crystal	space group	system	functional	remark	result	measured
Sc$_{5}$O$_{7}$(31$\bar{1}$)	C2/m	-	r2SCAN+rVV10	-	surface formation energy 1.52 J/m^2	-
RbCrSe$_{2}$	R3m	-	HSE	-	calculated band gap E$_{g}$ 1.63 eV	-
KMnTc$_{2}$O$_{8}$	P$\bar{3}$m1	-	HSE	-	calculated band gap E$_{g}$ 0.00 eV	-
LaCuHf$_{2}$N$_{4}$	Cmcm	$\mathrm{Zr_{La}}$	DD-RSH-CAM	further charges may be stable	(0/+1) charge transition level above the VBM 1.02 eV; (0/+1) charge transition level below the CBM 0.00 eV	-
Mg$_{3}$Pd$_{12}$Ag	P4/mmm	-	r²SCAN	-	L* 82; a* value 3; CIE 1976 b* coordinate -1; C* 3	-
AlAs (aluminum arsenide)	P4$_{2}$/mnm	-	PET-OMAD-S (machine-learned potential)	-	heat of formation -0.36 eV atom⁻¹	AlAs (F-43m): formation enthalpy -120 kJ/mol (298 K, thermochemical tables)
AgIn0.5Sc0.5O2	R-3m	random alloy	r²SCAN	-	heat of formation -1.85 eV atom⁻¹	-
F-43m ZnTe(110) on I-42m Cu2ZnGeSe4(101)	-	-	r2SCAN+rVV10 with HSE06 band edges	-	ΔE$_{v}$ (ZnTe relative to Cu$_{2}$ZnGeSe$_{4}$) 0.0367 eV; ΔE$_{c}$ (ZnTe relative to Cu$_{2}$ZnGeSe$_{4}$) 1.28 eV	-
CuAsO$_{4}$	Cmcm	-	r²SCAN	-	average volume per atom 10.9 Å^3/atom	-
La$_{6}$GeAs$_{3}$Cl$_{2}$	C2/m	-	r2SCAN+rVV10	-	heat of formation -1.84 eV atom⁻¹	-
Ag$_{2}$ZnO$_{2}$	P4$_{3}$2$_{1}$2	-	r²SCAN	-	E$_{hull}$ 12 meV atom⁻¹; energy of cohesion 3.31 eV atom⁻¹; crystal density 7.36 g/cm³	-
InS	Pnnm	-	r2SCAN shifted to the HSE06 gap	-	calculated absorption threshold measured from the band-gap energy 0.34 eV; energy at which direct absorption first reaches 10 per micrometre 2.77 eV; absorption coefficient at 589 nm from direct transitions 0.00 per μm; ideal solar cell efficiency η (thickness L = 0.5 μm, direct absorption) 9.6 %	-
SrAu$_{10}$Al$_{2}$	Fmmm	-	r²SCAN	-	ρλ along the worst axis 23.5 ×10⁻¹⁶ Ω m²	-
Sr2FeMoO6	I4/m	-	r2SCAN+U	-	mean Sr Bader volume 15.7 Å3; mean Fe Bader volume 7.4 Å3; mean Mo Bader volume 9.0 Å3; mean O Bader volume 12.6 Å3	-
ZnGeBr6	C2/c	-	the study of doping limits (r2SCAN+rVV10, against HSE06's band edges)	-	E$_{CBM}$ − E$_{pin}$ for n-type doping 0.59 eV	-
amorphous Si64P20B9Al7 oxide	-	-	r²SCAN	a learned potential made the glass	ε$_{s}$ 4.178	-